Benchmark for cubic CoSe2 (Pa-3)

Lattice constant a
- calculated, GGA-PBEsol: 5.732 Å
- calculated, revPBE+D3: 5.74 Å
- calculated, revTPSS: 5.787 Å
- calculated, optB88-vdW: 5.858 Å
- calculated, vdW-DF3-opt2: 5.79 Å
- calculated, revPBE: 5.897 Å
- calculated, LDA: 5.683 Å
- calculated, GGA-PBE: 5.847 Å
- calculated, LAK: 6.263 Å
- calculated, RPBE: 5.914 Å
- calculated, rVV10: 5.95 Å
- calculated, r2SCAN+rVV10: 5.852 Å
- calculated, MS2: 5.847 Å
- calculated, r²SCAN: 5.883 Å
- expt.: 5.859 Å
- expt.: 5.86 Å (cP12)

Entropy at 300 K
- calculated, PET-OMAD-S (machine-learned potential): 90.12 J/(K mol CoSe2)
- calculated, GGA-PBEsol: 90.51 J/(K mol CoSe2)
- expt.: 97.2 J/(mol K) (standard entropy, 298 K, slightly extrapolated from data up to 282 K, read from graph)

Formation energy
- calculated, BEEF-vdW: -0.212 eV/atom
- calculated, r2SCAN+D3: -0.363 eV/atom
- calculated, rVV10: -0.234 eV/atom
- calculated, AM05: -0.344 eV/atom
- calculated, GGA-PBE: -0.277 eV/atom
- calculated, HSE06: -0.392 eV/atom
- calculated, PBE+D3: -0.359 eV/atom
- calculated, GGA-PBEsol: -0.377 eV/atom
- calculated, vdW-DF3-opt2: -0.338 eV/atom
- calculated, PET-OMat-S (machine-learned potential): -0.279 eV/atom
- calculated, PBE0: -0.399 eV/atom
- calculated, MS2: -0.388 eV/atom
- calculated, B3LYP: -0.316 eV/atom
- calculated, r²SCAN: -0.325 eV/atom
- expt.: -92.5 kJ/mol, or -0.32 eV/atom (formation enthalpy, 298.15 K, from cell measurements at 343 to 431 K, electrochemical cell)

Band gap
- calculated, vdW-DF-cx: 0.00 eV
- calculated, LDA: 0.00 eV
- calculated, PBE0: 0.36 eV
- calculated, PBE+U: 0.00 eV
- calculated, GGA-PBEsol: 0.00 eV
- calculated, B3LYP: 0.69 eV
- calculated, AM05: 0.00 eV
- calculated, PBE+D3: 0.00 eV
- calculated, HSE06: 0.00 eV
- calculated, BEEF-vdW: 0.00 eV
- calculated, OFR2: 0.00 eV
- calculated, LAK: 0.22 eV
- calculated, GGA-PBE: 0.00 eV
- calculated, r²SCAN: 0.00 eV
- expt.: 0 eV (a metal, no gap)

Debye temperature
- calculated, rVV10: 359 K
- calculated, AM05: 423 K
- calculated, vdW-DF-cx: 413 K
- calculated, PBE+D3: 410 K
- calculated, vdW-DF3-opt2: 406 K
- calculated, GGA-PBE: 386 K
- calculated, r²SCAN: 361 K
- calculated, revPBE: 368 K
- calculated, GGA-PBEsol: 429.8 K
- calculated, HSE06: 350 K
- calculated, BEEF-vdW: 356 K
- calculated, r2SCAN+rVV10: 374 K
- calculated, LDA: 439 K
- calculated, r2SCAN+D4: 372 K
- expt.: 345 K (calorimetric, low-temperature specific heat)

Volume
- calculated, revTPSS: 16.14 Å³/atom
- calculated, r2SCAN+D3: 16.62 Å³/atom
- calculated, PET-OMAD-S (machine-learned potential): 15.65 Å³/atom
- calculated, PET-MAD-S 1.6 (machine-learned potential): 16.38 Å³/atom
- calculated, GGA-PBEsol: 15.69 Å³/atom
- calculated, BLYP: 18.23 Å³/atom
- calculated, PBE0: 17.82 Å³/atom
- calculated, HSE06: 17.74 Å³/atom
- calculated, GGA-PBE: 16.66 Å³/atom
- calculated, r2SCANh: 17.27 Å³/atom
- calculated, LDA: 15.3 Å³/atom
- calculated, revPBE: 17.08 Å³/atom
- calculated, r²SCAN: 16.99 Å³/atom
- calculated, PET-OMat-S (machine-learned potential): 16.78 Å³/atom
- expt.: 16.76 Å³/atom (diffraction)